- KCdCl2Br in P4/mmm: SCAN+rVV10 V/N 29.1 A^3/atom
- Y3In3HfTe8 in R-3m: r2SCAN+rVV10 V/N 34.0 A^3/atom
- C19H14ClCuN3O in P-1: r2SCAN+rVV10 V/N 10.4 A^3/atom
- C12H10P2Te2 in P1: HSE06+D3 V/N 14.0 A^3/atom
- Ta6AlSb in Pm-3: PBEsol V/N 17.6 A^3/atom
- Rb2Ra2O3 in C2/m: r2SCANh V/N 27.1 A^3/atom
- Rb2KZn2F7 in I4/mmm: r²SCAN V/N 15.2 A^3/atom
- Ca2HfTaSb4 in P2/m: r²SCAN V/N 27.0 A^3/atom
- Ag3MnBr6Cl2 in C2/m: r2SCAN+U+rVV10 V/N 25.6 A^3/atom
- CaFeTa2N4 in Cmcm: r²SCAN V/N 11.2 A^3/atom
- TiNbCo4 in Pmma: r²SCAN (remark: doubtful) V/N 12.7 A^3/atom
- C6H8Cu2Mo3N6O10 in P-1: r2SCAN+rVV10 V/N 11.1 A^3/atom; vs expt.: volume 11.45 Å³/atom (293 K, diffraction)
- V6Fe12Ga5Ge in Pmmm: r²SCAN V/N 12.1 A^3/atom
- Co4Ru5 in I4/mmm: SevenNet-0 (machine-learned potential) V/N 12.6 A^3/atom
- Pt2In in Fm-3m, at 15 GPa: r²SCAN V/N 17.8 A^3/atom
- V5Ir in Cmmm, at 8 GPa: BEEF-vdW V/N 13.0 A^3/atom
- CdHfTeO6 in P-31c: r²SCAN V/N 13.0 A^3/atom
- CaZnCl4 in I41/a: r²SCAN V/N 23.4 A^3/atom
- Ba2CaV2O8 in R-3m: r2SCAN+D3(BJ) V/N 14.9 A^3/atom
- LiGeSbSe3 in P3m1: r²SCAN V/N 23.2 A^3/atom
- Rb2BeSiSe4 in Fddd: r2SCAN+rVV10 V/N 28.9 A^3/atom
- Pt4SSe4Te3 in Pm: rVV10 V/N 23.2 A^3/atom
- PbSrSTe in R3m: MS1 V/N 32.0 A^3/atom
- ZnBe3Se4 in Pmm2: HSE06 V/N 18.4 A^3/atom